compound; symmetry; system; experiment; theory; volume in LDA [Å³ per atom]; formation energy in LDA [eV per atom]
LuTaO4; P21; compare: structure; LuTaO4 (P2/c): volume = 11.92 Å³/atom (diffraction); DFT (LDA); 10.77; -3.551
D022 NbAl3; -; compare: elements; -; DFT (LDA); 15.30; -0.434